DFT results

KPN2 in Fd-3m / MACE-MPA-0 (machine-learned potential) / average volume per atom 13 Å³/atom
gallium nitride (GaN) in R3m, at a pressure of 2.5 GPa / GFN1-xTB (tight binding) / average volume per atom 13 Å³/atom [experiment: GaN (P63mc) at ambient pressure: volume = 11.52 Å³/atom (diffraction)]
Ta5VCr2 in I4/mmm, +1.5% biaxial strain parallel to (110) / PBEsol / average volume per atom 16 Å³/atom
Ti5TaOs4 in P4/mmm / r2SCAN / average volume per atom 15 Å³/atom
SC16 GaAs in Pa-3, +2.4% biaxial strain in the (001) plane / r2SCAN / average volume per atom 22 Å³/atom [experiment: unstrained GaAs (F-43m): volume = 22.59 Å³/atom (diffraction)]
HfMnNi6 in P63/mmc / r2SCAN / average volume per atom 12 Å³/atom
V4FeW3 in Im-3m / HSE06 / average volume per atom 14 Å³/atom
La6O6(O2)5 in C2/m / r2SCAN+rVV10 / average volume per atom 14 Å³/atom